Computed values

At the PBEsol, quasi-harmonic to first order, at constant pressure level, cubic Ni3CdN in Pm-3m, No. 221 shows an isobaric heat capacity C_p at 300 K (PBEsol) of 113.5 J/(mol K).

At the GGA-PBEsol level, hcp Mg shows a lowest zone-center optical phonon frequency (negative if imaginary) of 130.8 cm-1, a mean coefficient of linear thermal expansion at T = 300 K of 22.55 ppm/°C, an α_⊥c(300 K) of 22.79 ppm/°C, a CTE ∥ c at 300 K of 22.05 ppm/°C, a Grüneisen γ(300 K) of 1.464 and a Cp (300 K) of 24.47 J/(mol K). Measurements on it find a linear thermal expansion coefficient of 25.2 10⁻⁶/K (293 K, 99.8% pure), a linear thermal expansion coefficient of 26.1 10⁻⁶/K (hcp, single crystal, in the basal plane, 293 to 373 K, direct dilatometry), a linear thermal expansion coefficient of 26 10⁻⁶/K (along c, 293 K), a Grüneisen parameter of 1.42 and a heat capacity of 25.4 J/(mol K) (hcp, 298 K).

According to PET-OMAD, harmonic (on a structure that the potential relaxed and DFT didn't), BeZnSn2Sb4 in P-42m has an upper-to-lower edge frequency ratio of the lowest phonon band gap (machine-learning potential, 1 if no gap) of 1.79, a MLIP zero-point energy E_ZPE of 29.3 meV atom⁻¹, a MLIP vibrational entropy S_vib at 298 K of 313.6 J/(mol K) and a harmonic phonon heat capacity at 298 K calculated with a machine-learned potential of 186.4 J/(mol K).

According to PBEsol, harmonic, at constant volume, alpha-MoGe2 (element: Ge) has a constant-volume heat capacity at 298 K (PBEsol, harmonic approximation) of 68.7 J/(mol K).

At the PET-OMAD-S (machine-learned potential) level, CsRbBr2 in P4/mmm shows a mean coefficient of linear thermal expansion at T = 300 K of 41.34 ppm/°C, a Grüneisen γ(300 K) of 1.629, a Cp (300 K) of 105.00 J/(mol K) and an absolute entropy at 298.15 K of 228.84 J/(mol K).

At the PET-OMAD-S (machine-learned potential) level, matlockite-type BaFCl (at 3 GPa) shows a lowest zone-center optical phonon frequency (negative if imaginary) of 80.79 cm-1, a mean coefficient of linear thermal expansion at T = 300 K of 16.93 ppm/°C, an α_⊥c(300 K) of 18.42 ppm/°C, a CTE ∥ c at 300 K of 13.96 ppm/°C, a Grüneisen γ(300 K) of 1.683 and a Cp (300 K) of 72.15 J/(mol K).

At the PBEsol, quasi-harmonic to first order, at constant pressure, with the electrons' part, if any level, hexagonal YPdP in P63/mmc, No. 194 shows an isobaric heat capacity C_p at 300 K (PBEsol) of 71.4 J/(mol K).

According to GGA-PBEsol, 2H-SiC in P63mc has a lowest zone-center optical phonon frequency (negative if imaginary) of 253.4 cm-1, a mean coefficient of linear thermal expansion at T = 300 K of 2.253 ppm/°C, an α_⊥c(300 K) of 2.214 ppm/°C, a CTE ∥ c at 300 K of 2.330 ppm/°C, a Grüneisen γ(300 K) of 0.689 and a Cp (300 K) of 27.26 J/(mol K). In experiments on SiC (6H, P63mc), the linear thermal expansion coefficient is 4.5 10⁻⁶/K (in the basal plane, 300 to 1350 K) and the linear thermal expansion coefficient is 4.7 10⁻⁶/K (along c). In experiments on SiC (hexagonal, P63mc), the linear thermal expansion coefficient is 4.3 10⁻⁶/K. In experiments on SiC (phase not stated), the Grüneisen parameter is 0.76 (high-temperature value, thermal expansion) and the heat capacity is 26.8 J/(mol K) (ceramic, 298 K, hot-pressed).

At the a learned potential, harmonic, at constant volume, on a structure that the potential relaxed and DFT didn't level, AgCa3SbO6 in R-3c (element: Sb) shows a harmonic phonon heat capacity at 298 K calculated with a machine-learned potential of 222 J/(mol K).

According to GGA-PBEsol, marcasite-type RuAs2 has a lowest zone-center optical phonon frequency (negative if imaginary) of 128.6 cm-1, a mean coefficient of linear thermal expansion at T = 300 K of 6.273 ppm/°C, a Grüneisen γ(300 K) of 1.378, a Cp (300 K) of 68.97 J/(mol K) and an absolute entropy at 298.15 K of 81.60 J/(mol K).

At the PET-OMAD-S (machine-learned potential) level, trigonal Pb2MgS3 in P-3m1, No. 164 shows a lowest zone-center optical phonon frequency (negative if imaginary) of 57.16 cm-1, a mean coefficient of linear thermal expansion at T = 300 K of 21.44 ppm/°C, an α_⊥c(300 K) of 46.17 ppm/°C, a CTE ∥ c at 300 K of -28.02 ppm/°C, a Grüneisen γ(300 K) of 2.195 and a Cp (300 K) of 148.68 J/(mol K).

At the PBEsol, harmonic level, tetragonal Li3UO4 in I4/mmm, No. 139 shows a harmonic lattice entropy at 298 K from PBEsol phonons of 168.0 J/(mol K), a lowest phonon frequency at cell-doubling q-points (PBEsol, negative if imaginary) of 66 cm-1, a PBEsol maximum zone-center phonon frequency without the nonanalytic term of 598 cm-1, a PBEsol mean phonon frequency ⟨ω⟩ of 312 cm-1, a phonon zero-point energy (ZPE) with the PBEsol functional of 58.0 meV atom⁻¹ and a PBEsol first phonon gap edge ratio (upper/lower, 1 if gapless) of 1.

According to GGA-PBEsol, ZrHf2C3 in Immm has a lowest zone-center optical phonon frequency (negative if imaginary) of 149.2 cm-1, a mean coefficient of linear thermal expansion at T = 300 K of 5.322 ppm/°C, a Grüneisen γ(300 K) of 1.569, a Cp (300 K) of 114.06 J/(mol K) and an absolute entropy at 298.15 K of 113.28 J/(mol K).

According to r2SCAN+rVV10, harmonic, rhombohedral TlLuO2 in R-3m, No. 166 has a high-to-low edge ratio of the lowest-lying vibrational band gap at the r2SCAN level (1 if no gap opens) of 1, an E_ZPE (r2SCAN) of 44.6 meV atom⁻¹ and a vibrational entropy S_vib at 298 K (r2SCAN) of 126.8 J/(mol K).

According to a learned potential, harmonic, on a structure that the potential relaxed and DFT didn't, CaNbO4H in P21 has an upper-to-lower edge frequency ratio of the lowest phonon band gap (machine-learning potential, 1 if no gap) of 1.02, a MLIP zero-point energy E_ZPE of 104.0 meV atom⁻¹ and a MLIP vibrational entropy S_vib at 298 K of 116.2 J/(mol K).

According to a learned potential, quasi-harmonic to first order, at constant pressure, on a structure that the potential relaxed and DFT didn't, orthorhombic La2Pd3Ge4 in Cmcm, No. 63 has a C_p at 300 K (MLIP) of 221.4 J/(mol K).

At the a learned potential, harmonic, at constant volume, on a structure that the potential relaxed and DFT didn't level, RbInSn2Te6 in P1 (element: Rb) shows a harmonic phonon heat capacity at 298 K calculated with a machine-learned potential of 243 J/(mol K).

At the r2SCAN+rVV10, harmonic level, Zn(OH)2 in P21 shows a high-to-low edge ratio of the lowest-lying vibrational band gap at the r2SCAN level (1 if no gap opens) of 1.39, an E_ZPE (r2SCAN) of 162.2 meV atom⁻¹ and a vibrational entropy S_vib at 298 K (r2SCAN) of 73.5 J/(mol K). In experiments on Zn(OH)2 (β), the standard entropy is 81.2 J/(mol K) (298 K).

According to PBEsol, harmonic, cubic LiNi3O4 in Pm-3m, No. 221 has a PBEsol first phonon gap edge ratio (upper/lower, 1 if gapless) of 1, a phonon zero-point energy (ZPE) with the PBEsol functional of 56.7 meV atom⁻¹, a harmonic lattice entropy at 298 K from PBEsol phonons of 157.6 J/(mol K) and a constant-volume heat capacity at 298 K (PBEsol, harmonic approximation) of 164.8 J/(mol K).

According to a learned potential, harmonic, on a structure that the potential relaxed and DFT didn't, cubic ScTc in Pm-3m, No. 221 has an upper-to-lower edge frequency ratio of the lowest phonon band gap (machine-learning potential, 1 if no gap) of 1, a MLIP zero-point energy E_ZPE of 28.5 meV atom⁻¹ and a MLIP vibrational entropy S_vib at 298 K of 74.4 J/(mol K).

At the PET-OMAD-S (machine-learned potential) level, alpha-LiAlO2 in R-3m, No. 166 shows an absolute entropy at 298.15 K of 48.40 J/(mol K). Measurements on LiAlO2 (phase not stated) find a standard entropy of 53.3 J/(mol K) (298 K).

At the GGA-PBEsol level, zincblende ZnS in F-43m, No. 216 shows a mean coefficient of linear thermal expansion at T = 300 K of 6.335 ppm/°C, a Grüneisen γ(300 K) of 0.774, a Cp (300 K) of 45.16 J/(mol K) and an absolute entropy at 298.15 K of 58.74 J/(mol K). In the lab, it shows a linear thermal expansion coefficient of 6.3 10⁻⁶/K (cubic, polycrystal, CVD, hot isostatically pressed, multispectral grade), a Grüneisen parameter of -0.14 (zincblende, low-temperature limit, from thermal expansion), a heat capacity of 11 cal/(mol K) (sphalerite, 298 K) and a standard entropy of 57.7 J/(mol K) (298 K, more stable of two crystalline forms).

At the PET-OMAD-S (machine-learned potential) level, chalcopyrite MgGeP2 shows a lowest zone-center optical phonon frequency (negative if imaginary) of 96.61 cm-1, a mean coefficient of linear thermal expansion at T = 300 K of 3.995 ppm/°C, a Grüneisen γ(300 K) of 0.484, a Cp (300 K) of 87.52 J/(mol K) and an absolute entropy at 298.15 K of 105.84 J/(mol K).

At the PET-OMAD-S (machine-learned potential) level, tetragonal Al3SbAs2 in I-4m2, No. 119 shows a lowest zone-center optical phonon frequency (negative if imaginary) of 69.18 cm-1, a mean coefficient of linear thermal expansion at T = 300 K of 3.269 ppm/°C, a Grüneisen γ(300 K) of 0.394, a Cp (300 K) of 134.64 J/(mol K) and an absolute entropy at 298.15 K of 180.24 J/(mol K).

According to PBEsol, harmonic, trigonal TiGe2O6 in P-31m, No. 162 has a PBEsol first phonon gap edge ratio (upper/lower, 1 if gapless) of 1, a phonon zero-point energy (ZPE) with the PBEsol functional of 76.3 meV atom⁻¹, a harmonic lattice entropy at 298 K from PBEsol phonons of 131.4 J/(mol K) and a constant-volume heat capacity at 298 K (PBEsol, harmonic approximation) of 161.1 J/(mol K).

According to PET-MAD corrected by r2SCAN, by thermodynamic integration, Cu7Be4Zn3 in P4/mmm has a melting temperature T_m of 860 K, a ΔH_fus (DFT-corrected potential) of 141 kJ/mol and a volume change on melting (DFT-corrected potential) of 3.7 %.

At the GGA-PBEsol level, CoAsS in P213 shows a lowest zone-center optical phonon frequency (negative if imaginary) of 159.0 cm-1, a mean coefficient of linear thermal expansion at T = 300 K of 7.653 ppm/°C, a Grüneisen γ(300 K) of 1.418, a Cp (300 K) of 65.22 J/(mol K) and an absolute entropy at 298.15 K of 65.01 J/(mol K). When CoAsS (cobaltite, Pca21) is measured, the heat capacity is 67.2 J/(mol K) (288 to 372 K).

According to GGA-PBEsol, delafossite CuGaO2 in R-3m, No. 166 has a lowest zone-center optical phonon frequency (negative if imaginary) of 130.6 cm-1, a mean coefficient of linear thermal expansion at T = 300 K of 6.899 ppm/°C, an α_⊥c(300 K) of 9.283 ppm/°C, a CTE ∥ c at 300 K of 2.132 ppm/°C, a Grüneisen γ(300 K) of 1.107 and a Cp (300 K) of 78.20 J/(mol K).

According to PET-OMAD-S (machine-learned potential), rhombohedral MgSiSe3 in R-3, No. 148 has a lowest zone-center optical phonon frequency (negative if imaginary) of 100.3 cm-1, a mean coefficient of linear thermal expansion at T = 300 K of 12.78 ppm/°C, a Grüneisen γ(300 K) of 1.402, a Cp (300 K) of 116.95 J/(mol K) and an absolute entropy at 298.15 K of 155.70 J/(mol K).

According to PBEsol with the coupling to phonons, TiN has a Sommerfeld coefficient of 3.14 mJ/(mol K²). Experiment gives TiN (Fm-3m) a Sommerfeld coefficient of 2.5 mJ/(mol K²) (low-temperature specific heat).

At the GGA-PBEsol level, GaAs (at 6 GPa) shows a mean coefficient of linear thermal expansion at T = 300 K of 3.192 ppm/°C, a Grüneisen γ(300 K) of 0.510, a Cp (300 K) of 45.94 J/(mol K) and an absolute entropy at 298.15 K of 64.08 J/(mol K). Experiment gives GaAs (F-43m) at ambient pressure a linear thermal expansion coefficient of 5.8 10⁻⁶/K (300 K), a Grüneisen parameter of 0.72 (298 K), a heat capacity of 46.2 J/(mol K) (298.15 K, evaluated compilation) and a standard entropy of 64.2 J/(mol K) (298 K).

According to GGA-PBEsol, rhombohedral NaYS2 in R-3m, No. 166 (at 0.5 GPa) has an absolute entropy at 298.15 K of 119.68 J/(mol K).